Computed values

Crystal & Symmetry & System & Functional & Remark & Result & experiment \\
\hline
double perovskite O$_{6}$SbSmSr$_{2}$ & - & Sr-on-Sm antisite (SrSm) & r2SCAN with HSE06 band edges & - & emission width at 300 K (electron capture at charge 0) 0.69 eV & - \\
tetragonal platinum(II) sulfate & P4$_{2}$/m, tetragonal & holes in the valence band & HSE06 + SOC & - & Seebeck coefficient at 300 K (doping 1e+18 per cm³) 701 μV/K; Seebeck coefficient at 300 K (doping 1e+19 per cm³) 503 μV/K; Seebeck coefficient at 300 K (doping 1e+20 per cm³) 311 μV/K; Seebeck coefficient at 300 K (doping 1e+21 per cm³) 144 μV/K & - \\
triclinic AlBa$_{4}$La$_{4}$N$_{3}$O$_{21}$Ti$_{7}$ & P1, triclinic & - & DFT (r2SCAN) & - & volume 12.4 Å³/atom & - \\
tetragonal BNiRu$_{2}$Zr & P4/mmm, tetragonal & - & r2SCAN + SOC & - & spin magnetisation 0.16 T & - \\
Sr2Mn2O4Se & Pnma & - & hybrid DFT (HSE06) & - & volume 17.1 Å³/atom & - \\
Na2Cu2SeTe & P-6m2 & - & OFR2 & - & energy of formation -0.56 eV/atom & - \\
c-indium oxide & - & Mg-for-In substitution (MgIn) & PBE0 & - & transition level above valence band (0/-1) 1.14 eV & - \\
Ca3Sc2(SeO3)6 & R-3c & - & DFT (r2SCAN) & - & electrons per atom (filled shells, Sc 3d) 1.1; band centre from the valence band top (filled shells, Sc 3d) -3.36 eV; electrons per atom (filled shells, Se 4p) 2.1; band centre from the valence band top (filled shells, Se 4p) -4.83 eV; electrons per atom (filled shells, O 2p) 5.0; band centre from the valence band top (filled shells, O 2p) -2.64 eV & - \\
IrSbS & Pca21 & - & DFT (r2SCAN) & - & powder d 17.1 pm/V; largest d with pump and harmonic polarised alike 28.8 pm/V; Miller ratio 0.007 pm/V & - \\
SnS & P21/c & no spin & r2SCAN+rVV10 & - & volume 24.9 Å³/atom & SnS (Pnma): volume 24.19 Å³/atom (diffraction) \\
orthorhombic AuGa$_{3}$Sr & Cmcm, orthorhombic & - & DFT (r2SCAN) & - & states at the Fermi level per eV per atom of its element (Sr 4d) 0.31; states at the Fermi level per eV per atom of its element (Au 5d) 0.090; states at the Fermi level per eV per atom of its element (Ga 4s) 0.064; states at the Fermi level per eV per atom of its element (Ga 4p) 0.30 & - \\
tetragonal Nb$_{2}$W$_{3}$Zr & P4/mmm, tetragonal & - & HISS & without LO-TO splitting & top optical phonon 262 cm-1 & - \\
amorphous Zn63Sn26In11 oxide & - & - & r2SCAN+rVV10 & a learned potential made the glass & electronic dielectric constant 4.33; static dielectric constant 15.0 & - \\
ZrNbMo & P3m1 & - & optPBE-vdW & - & energy of formation 0.01 eV/atom & - \\
hexagonal AuPSr & P$\bar{6}$m2, hexagonal & Ag-for-Sr substitution (AgSr) (site 1 of 2), 1 of 12 replaced & DFT (r2SCAN) & - & substitution energy 3.40 eV & - \\
monoclinic Ge$_{2}$Te$_{3}$ & C2/c, monoclinic & - & rev-vdW-DF2 & - & volume 31.6 Å³/atom & - \\